With r²SCAN, we obtain for LiMgPdIn [F-43m] a volume of 16.9 Å³ per atom. With MACE-MPA-0 (machine-learned potential), we obtain for Ba2N [R-3m] (-2.4% biaxial strain in the (0001) plane) a volume of 34.5 Å³ per atom. As measured, unstrained Ba2N (R-3m) has a volume of 35.03 Å³/atom (293 K, diffraction). Calculations on AlGa3P4 [No. 115] with GGA-PBEsol yield a volume of 20.2 Å³ per atom. Calculations on AgPtNb6 [No. 200] with GGA-PBE yield a volume of 17.7 Å³ per atom. With WC, we obtain for NaNSiO [No. 160] a volume of 16.3 Å³ per atom. With r2SCAN+U+rVV10, we obtain for TiInBr3 [No. 12] a volume of 29.9 Å³ per atom. Calculations on CoTcSc2 [No. 225] with r²SCAN yield a volume of 16.4 Å³ per atom. Calculations on Al2BP3 [No. 44] with PET-OMAD-S (machine-learned potential) yield a volume of 17.1 Å³ per atom. With r2SCAN+rVV10, we obtain for SrBiS2F [P4/nmm] a volume of 22.6 Å³ per atom. When it is measured, the volume is 22.98 Å³/atom (300 K, diffraction). With GGA-PBE, we obtain for MgCdSe2 [No. 156] a volume of 28.2 Å³ per atom. With r²SCAN, we obtain for B2AsSb [P-4m2] (at 4 GPa) a volume of 15.4 Å³ per atom. With GGA-PBE, we obtain for SnNiMgGd [No. 216] a volume of 19.8 Å³ per atom. With GGA-PBEsol, we obtain for In2BPAs2 [No. 119] a volume of 21.9 Å³ per atom. Calculations on AlGa3In2As6 [No. 1] ((001) plane strained biaxially by +1.2%) with r²SCAN yield a volume of 25.0 Å³ per atom. Calculations on Al2MgGe2 [No. 164] with r²SCAN yield a volume of 19.6 Å³ per atom. With r2SCAN+U, we obtain for MnPb2TeO6 [No. 12] a volume of 13.3 Å³ per atom. With r2SCAN+rVV10, we obtain for ZrGaZnN3 [No. 160] a volume of 11.9 Å³ per atom. With r²SCAN, we obtain for BiCa [No. 225] a volume of 34.5 Å³ per atom. Calculations on Ni4MnH4 [No. 87] with r²SCAN yield a volume of 7.1 Å³ per atom. Calculations on Nb3Sb [No. 223] (ε_[001] = -2.4%, uniaxial) with r²SCAN yield a volume of 18.2 Å³ per atom. In the lab, unstrained Nb3Sb (Pm-3n) shows a volume of 18.19 Å³/atom (diffraction). With PET-OMAD-S (machine-learned potential), we obtain for zirconium titanate [No. 119] a volume of 12.7 Å³ per atom. With MACE-MPA-0 (machine-learned potential), we obtain for GaB2N2P [No. 119] ((001) plane strained biaxially by +2.4%) a volume of 9.8 Å³ per atom. With r2SCAN+rVV10, we obtain for lithium gallate [No. 141] a volume of 8.6 Å³ per atom. As measured, LiGaO2 (Pna21) has a volume of 10.75 Å³/atom (diffraction). With r²SCAN, we obtain for BaAgSeF [No. 129] a volume of 22.5 Å³ per atom.